Simulation summary

We ran PBEsol+DMFT on Ru2B3 (ruthenium boride) in P63/mmc and found that its electronic specific heat coefficient is 2.490 mJ/(mol K²). We ran PBEsol+DMFT on TiMoReS6 in Cm (at 1.5 GPa) and found that its electronic specific heat coefficient is 4.599 mJ/(mol K²). We ran PBEsol+DMFT on Ti8Ge in I4/mmm and found that its electronic specific heat coefficient is 36.765 mJ/(mol K²). We ran PBEsol+DMFT on Sc2MnAlC (scandium manganese aluminum carbide) in C2/m and found that its electronic specific heat coefficient is 6.215 mJ/(mol K²). We ran PBEsol+DMFT on the (10-10) facet of Ti5Co7 intermetallic in P-3m1 (4.1 Å thick film) and found that its electronic specific heat coefficient is 88.66 mJ/(mol K²). We ran PBEsol+DMFT on Pt3Pd intermetallic in I4/mmm (-1.5% biaxial strain parallel to (001)) and found that its electronic specific heat coefficient is 18.208 mJ/(mol K²). When SrPdP (strontium palladium phosphide) in I41md is calculated with PBEsol+DMFT, the electronic specific heat coefficient is 2.931 mJ/(mol K²). When Cr2B in I4/mcm (at 3 GPa) is calculated with PBEsol+DMFT, the electronic specific heat coefficient is 7.971 mJ/(mol K²). As measured, Cr2B (Fddd) has a Sommerfeld coefficient of 11.1 mJ/(mol K²) (from 2 to 10 K, from the heat capacity, on a polycrystal). When Co2PtNi intermetallic in P4/mmm (-0.8% biaxial strain parallel to (001)) is calculated with PBEsol+DMFT, the electronic specific heat coefficient is 99.00 mJ/(mol K²). We ran PBEsol+DMFT on NbCo2Ni intermetallic in R-3m and found that its electronic specific heat coefficient is 14.156 mJ/(mol K²). When Mn4SiGe3 in R3 is calculated with PBEsol+DMFT, the electronic specific heat coefficient is 59.800 mJ/(mol K²). We ran PBEsol+DMFT on Hf2Ru6C (hafnium ruthenium carbide) in Fm-3m and found that its electronic specific heat coefficient is 17.856 mJ/(mol K²).